Calculated properties

Pt6AgIn8 (R-3) was studied in r²SCAN, where its formation energy equals -0.6 eV/atom. Within r²SCAN, La3Ni2Rh2Ge4 (Immm) is found to have a states at the Fermi level per eV per atom of its element (La 5d) of 0.72, a states at the Fermi level per eV per atom of its element (La 4f) of 0.066, a states at the Fermi level per eV per atom of its element (Rh 4d) of 0.33, a states at the Fermi level per eV per atom of its element (Ni 3d) of 0.51, a states at the Fermi level per eV per atom of its element (Ge 4s) of 0.013 and a states at the Fermi level per eV per atom of its element (Ge 4p) of 0.37. Within r²SCAN, ZnAl2Se4 (I-4) is found to have a mean electron effective mass of 0.23 m_e. Within HISS, a Na6AsBi(11-20) slab (P-6m2) (thickness t = 5.2 Å) is found to have a computed band gap of 0.8 eV. BaHfS3 (P4/mbm) was studied in HSE06, where its computed band gap equals 1.6 eV. Ta4InSnC2 (P-6m2) was studied in r²SCAN, where its unscreened plasma energy of free electrons equals 4.90 eV, its least unscreened plasma energy over polarisations equals 2.15 eV, its lowest plasmon equals 19.03 eV, its plasmonic quality −ε1/ε2 at 633 nm equals 0.03, its sunlight absorbed by an opaque piece equals 41 % and its daylight through a 10 nm film equals 29 %. ScNi3P2 (C2/m) was studied in r²SCAN, where its interband ε2 (0.5 eV) equals 49, its interband ε2 (0.75 eV) equals 42, its interband ε2 (1 eV) equals 37, its interband ε2 (1.25 eV) equals 26, its interband ε2 (1.5 eV) equals 21 and its interband ε2 (2 eV) equals 18. Sr2YNbO6 (P21/c) was studied in PBE0, where its volume equals 14 Å³/atom. Measurements on it find a volume of 14.05 Å³/atom (293 K, diffraction). Within r²SCAN, Nb14WAu (Cmmm) is found to have a colour CIELAB (L*) of 83, a colour CIELAB (a*) of 1, a colour CIELAB (b*) of 5 and a colour CIELAB (C*) of 6. Ag2AuSnTe4 (I-42m) was studied in r²SCAN+rVV10, where its permittivity at 633 nm (ε1) equals 3.2 and its permittivity at 633 nm (ε2) equals 5.4. Mn3Fe4V6O24 (P-1) was studied in r²SCAN+U, where its mean electron effective mass equals 12.00 m_e. CaAl2SiO6 (C2) was studied in r²SCAN, where its electron Frohlich coupling equals 1.99, its electron polaron binding equals 167 meV, its electron polaron mass equals 0.66 m_e and its mean longitudinal polar phonon equals 81 meV. Within r²SCAN, VO2F (Cc) is found to have a strongest infrared line of 611 cm-1, a strongest infrared line's intensity of 1331 km/mol, a total infrared intensity of 6776 km/mol and a highest polar longitudinal frequency of 1049 cm-1. Within r²SCAN, Zr2Ag3 (P4/nmm) is found to have an absorption of a small sphere in water (400 to 700 nm) of 17 μm²/μm³ and an absorption of a small sphere in water (700 to 1350 nm) of 4.5 μm²/μm³. Within r²SCAN+rVV10 with HSE06 band edges, the bcc niobium(100)/orthorhombic aluminum titanate (011) interface (remark: this method failed a lab check: a barrier's change between two metals on one substrate) is found to have an electron barrier of 0.485 eV and a hole barrier of 4.24 eV. Within r²SCAN+rVV10, RbLaSe2 (P63/mmc) is found to have an energy above hull of 0.0 meV/atom, a cohesive energy of 4.70 eV/atom and a density of 4.72 g/cm³. Co2FeSi (P42/mmc) was studied in PBEsol, where its formation energy equals -0.4 eV/atom. When Co2FeSi (Fm-3m) is measured, the formation enthalpy is -154 kJ/mol (powder, 298 K, high-temperature direct synthesis calorimetry). A defect pair of a Ti substitutional on In and a N substitutional on O in bixbyite In2O3 (Ia-3) was studied in r²SCAN, where its metastable transition level above valence band (+4/+3) equals -0.69 eV, its metastable transition level above valence band (+2/+1) equals 1.01 eV and its metastable transition level above valence band (+1/0) equals 0.91 eV. Within HSE06, LiAg3I4 (I-42m) is found to have a computed smallest direct gap of 3.087 eV. Within HISS, a TaCo(0 1 0) slab (Cmcm) (thickness t = 12.4 Å) (remark: doubtful: it includes the strain energy of another functional's geometry) is found to have a surface energy of 3.2 J/m2. Within r²SCAN, a Sc2RuZn3(11-20) slab (P63/mmc) is found to have a surface energy of 1.5 J/m2. Sc3Co (Pnma) was studied in r²SCAN, where its mean Bader basin volume (Sc) equals 14.9 Å³ and its mean Bader basin volume (Co) equals 32.4 Å³. Gd3AlVS7 (P63) was studied in r²SCAN, where its rms displacement at 298 K (S, c) equals 0.086 Å and its rms displacement at 298 K (S, perpendicular to c) equals 0.088 Å. Within r²SCAN, La3TeO6Cl3 (P63/m) is found to have a mean Bader basin volume (La) of 18.0 Å³, a mean Bader basin volume (Te) of 9.4 Å³, a mean Bader basin volume (Cl) of 25.6 Å³ and a mean Bader basin volume (O) of 12.4 Å³. Mg2Zr3TaN6 (C2/m) was studied in r²SCAN, where its wavelength (dip in reflectance) equals 470 nm and its reflectance (dip in reflectance) equals 11 %. Within HSE06 with spin–orbit coupling, GeAs2Se4 (R-3m) is found to have a undoped Seebeck coefficient (a, 600 K) of -213 μV/K, a undoped Seebeck coefficient (a, 900 K) of -140 μV/K, a undoped Seebeck coefficient (c, 600 K) of 487 μV/K and a undoped Seebeck coefficient (c, 900 K) of 278 μV/K. Within HSE06 with spin–orbit coupling, holes in half-Heusler NbRuSb (F-43m) is found to have a Seebeck coefficient at 600 K (doping 1e+18 per cm³) of 706 μV/K, a Seebeck coefficient at 600 K (doping 1e+19 per cm³) of 508 μV/K, a Seebeck coefficient at 600 K (doping 1e+20 per cm³) of 312 μV/K and a Seebeck coefficient at 600 K (doping 1e+21 per cm³) of 136 μV/K. Within r²SCAN+rVV10, a neutral Te vacancy in BiSbTe3 (P2/m) (site 2n at 0.28 0.5 0.36, Te-rich) is found to have a unrelaxed formation energy of 1.87 eV and a change of net moment of 0.0 μB. Cs2AlTe3O12 (R-3m) was studied in HSE06, where its computed band gap equals 0.3 eV. TiAu8Al2 (C2/m) was studied in r²SCAN, where its nearest neighbours (Au–Al) equals 2.52 Å and its nearest neighbours (Ti–Au) equals 2.72 Å. Within r²SCAN, Na6SeO6 (R-3) is found to have a field gradient Vzz (Na) of -2.60 ×10²¹ V/m², a field gradient's asymmetry (Na) of 0.51, a quadrupole coupling size (Na) of 6.53 MHz, a highest NQR line (Na) of 3.40 MHz, a field gradient Vzz (Se) of 0.21 ×10²¹ V/m² and a field gradient's asymmetry (Se) of 0.00. NH4(HF)3F (R3c) was studied in r²SCAN+rVV10, where its vibrational free energy (50 K) equals 206 meV/atom, its vibrational free energy (100 K) equals 204 meV/atom, its vibrational free energy (200 K) equals 195 meV/atom, its vibrational free energy (298 K) equals 181 meV/atom, its vibrational free energy (600 K) equals 114 meV/atom and its vibrational free energy (1000 K) equals -13 meV/atom.